Formula & Symmetry & System & Theory & Remark & Result & experiment \\
\hline
NaCl-type KH & - & - & DFT (PBEsol) & - & average volume per atom 22.0 Å³ per atom & volume = 23.15 Å³/atom (diffraction) \\
tetragonal Sc12ZnIn3 & P4/mmm & - & r2SCAN meta-GGA & - & DOS(EF) 0.72 per eV per atom & - \\
tetragonal Nb3Ru4Zn & P4/mmm & - & r2SCAN meta-GGA & - & nearest-neighbour bond length d(Nb–Ru) 2.69 Å; nearest-neighbour bond length d(Ru–Zn) 2.69 Å & - \\
tetragonal NaLiPdF6 & P4_2nm & - & r2SCAN shifted to the HSE06 gap & - & n∞ 1.64; optical dielectric constant 2.68; refractive index at a wavelength of 589 nm 1.67; optical birefringence (λ → ∞) 0.053; Δn(589 nm) 0.058; Abbe number Vd 29 & - \\
trigonal CdO & P3m1 & - & PET-MAD-S 1.6 (machine-learned potential) & - & lowest q = 0 optical phonon frequency ν_opt (minus sign if imaginary) 30.11 cm⁻¹ & - \\
tetragonal CuGa3P2Se2 & P-4m2 & holes & r2SCAN + spin-orbit coupling & The undoped crystal's own electrons and holes change the coefficient by 10 μV/K or more up to 10¹⁹ per cm³ at 900 K, and the second set's often at heavier doping and lower temperature too. Those values hang on the gap, and on giving electrons and holes the same relaxation time. r2SCAN usually makes a gap too narrow. HSE06 gives these bands a gap of 1.53 eV & peak thermoelectric power factor per relaxation time at 300 K for a thermopower magnitude of 100 μV/K or more 15 ×10¹⁰ W/(m K² s) & - \\
tetragonal Ni6AlSe2 & I4mm & at the lattice parameters of Ni6AlTe2 & vdW-DF & - & density of states within about 0.2 eV of the Fermi energy 0.732 states/eV per atom & - \\
orthorhombic HfFeAl & Imma & - & r2SCAN meta-GGA & - & second-order elastic constant C11 317 GPa; second-order elastic constant C12 55.6 GPa; second-order elastic constant C13 55.4 GPa; second-order elastic constant C22 257 GPa; second-order elastic constant C23 94.9 GPa; second-order elastic constant C33 235 GPa & - \\
α-quartz GeO2 & - & Hf-on-Ge substitution paired with a missing Ge atom (HfGe–VGe) & r2SCAN meta-GGA & Hf_Ge–v_Ge(-2) can rearrange into a lower defect & metastable ε(3-/2-) − Ev 3.90 eV & - \\
monoclinic NiMnO2F2 & P2/c & - & r2SCAN+U and HSE06 & - & ν of the strongest IR band 563 cm⁻¹; integrated intensity of the strongest infrared absorption band 1419 km/mol; total IR intensity 3190 km/mol; highest polar longitudinal optical phonon frequency 749 cm⁻¹ & - \\
AcGaAlH & P3m1 & - & HSE06 hybrid DFT & - & computed Eg^dir 1.02 eV; computed electronic band gap Eg with SOC included 0.20 eV; computed smallest same-k valence-to-conduction gap with SOC 0.95 eV & - \\
hexagonal YScB4 & P6/mmm & - & r2SCAN meta-GGA & - & ρλ product along the least favorable axis 14.7 ×10⁻¹⁶ Ω m² & - \\
monoclinic Ba2ZnAsN & P2_1/m & electrons & HSE06 + spin-orbit coupling & - & Seebeck coefficient at 600 K and a carrier concentration of 1e+18 cm⁻³ -664 μV/K; Seebeck coefficient at 600 K and a carrier concentration of 1e+19 cm⁻³ -466 μV/K; Seebeck coefficient at 600 K and a carrier concentration of 1e+20 cm⁻³ -269 μV/K; Seebeck coefficient at 600 K and a carrier concentration of 1e+21 cm⁻³ -92 μV/K & - \\
cubic Cr6AlSi & Pm-3 & - & r2SCAN meta-GGA & - & bare intraband plasma frequency ħω_p 2.80 eV; energy of the lowest-lying plasmon 20.12 eV; absorptance averaged over the solar spectrum in the opaque limit 43 %; VLT (10 nm film) 17 %; average imaginary part of the interband relative permittivity (800–2500 nm) 35 & - \\
anorthite (CaAl2Si2O8) & P-1 & N-on-O substitution (NO), atomic position 2i: 0.01, 0.07, 0.33 & HSE06 hybrid DFT & - & ε(2+/3+) − Ev 0.95 eV; Ec − ε(2+/3+) 5.77 eV; ε(1-/0) − Ev 3.27 eV; Ec − ε(1-/0) 3.46 eV & - \\
α-MoSi2 & I4/mmm & - & PBEsol, at 300 K with vibrations, on the crystal relaxed again in that & - & average volume per atom 13.4 Å³ per atom & volume = 13.42 Å³/atom (diffraction) \\